Simulation summary

Compound & Space group & System & Functional & Result & measured \\
\hline
Zn2PBr & R3m & - & PBE+D3(BJ) & lowest zone-center optical phonon frequency (negative if imaginary) 47.56 1/cm & - \\
layered α-AlLiO$_{2}$ & - & pressurized to 1.5 GPa & DFT (PBEsol) & lowest zone-center optical phonon frequency (negative if imaginary) 260.5 1/cm; κ$_{l}$,avg (300 K) 25.19 W/mK; lattice thermal conductivity perpendicular to the c axis at room temperature 32.43 W/mK; c-axis κ$_{lat}$ at room temperature 10.70 W/mK; κ$_{l}$,avg (300 K, no isotope scattering) 26.25 W/mK & AlLiO2 (P41212) at ambient pressure: thermal conductivity 13.5 W/(m K) (300 K, experimental value quoted from Ortiz et al.) \\
NbHfB$_{2}$ & R$\bar{3}$m & lattice parameters set to HfNbC$_{2}$ values & DFT (PBEsol) & lowest zone-center optical phonon frequency (negative if imaginary) 219.2 1/cm; phonon-induced electrical resistivity parallel to the basal plane at room temperature 5.637 μΩ·cm; c-axis ρ$_{e}$-ph at room temperature 5.678 μΩ·cm; λ$_{ep}$ 0.271; electron mean free path at room temperature 17.34 nm & - \\
ZrNbN & P3m1 & - & DFT (PBEsol) & lowest zone-center optical phonon frequency (negative if imaginary) 140.8 1/cm; phonon-induced electrical resistivity parallel to the basal plane at room temperature 38.22 μΩ·cm; c-axis ρ$_{e}$-ph at room temperature 25.73 μΩ·cm; λ$_{ep}$ 0.236; electron mean free path at room temperature 9.487 nm & - \\
galena (PbS) & Fm$\bar{3}$m & biaxially strained by +3% in the (111) plane & DFT (PBEsol) & lowest zone-center optical phonon frequency (negative if imaginary) 19.35 1/cm & - \\
L12 Cu$_{3}$Pd & - & - & CHGNet 0.3.0 (machine-learned potential) & lowest zone-center optical phonon frequency (negative if imaginary) 105.1 1/cm & - \\
AlGaZnSe$_{4}$ & I$\bar{4}$ & pressurized to 2 GPa & DFT (PBEsol) & lowest zone-center optical phonon frequency (negative if imaginary) 78.76 1/cm; one-third of the trace of the high-frequency dielectric tensor 7.469; directionally averaged long-wavelength refractive index 2.733; n$_{e}$ − n$_{o}$ 0.012 & - \\
Hf$_{2}$CP & P$\bar{3}$m1 & - & SevenNet-0 (machine-learned potential) & lowest zone-center optical phonon frequency (negative if imaginary) 121.8 1/cm & - \\
Al$_{2}$RhTa & P4/mmm & lattice parameters set to TaRhCo$_{2}$ values & DFT (PBEsol) & lowest zone-center optical phonon frequency (negative if imaginary) 191.5 1/cm; phonon-induced electrical resistivity parallel to the basal plane at room temperature 7.374 μΩ·cm; c-axis ρ$_{e}$-ph at room temperature 15.51 μΩ·cm; λ$_{ep}$ 0.288; electron mean free path at room temperature 12.04 nm & - \\
TaYO$_{4}$ & I$\bar{4}$m2 & - & DFT (PBEsol) & lowest zone-center optical phonon frequency (negative if imaginary) 12.55 1/cm & - \\
ZnCdSe$_{2}$ & P$\bar{4}$m2 & - & DFT (PBEsol) & lowest zone-center optical phonon frequency (negative if imaginary) 52.52 1/cm; κ$_{l}$,avg (300 K) 7.240 W/mK; lattice thermal conductivity perpendicular to the c axis at room temperature 7.379 W/mK; c-axis κ$_{lat}$ at room temperature 6.962 W/mK; κ$_{l}$,avg (300 K, no isotope scattering) 7.413 W/mK & - \\
hexagonal close-packed Y & - & biaxially strained by +1.5% in the (0001) plane & DFT (PBE) & lowest zone-center optical phonon frequency (negative if imaginary) 93.23 1/cm & - \\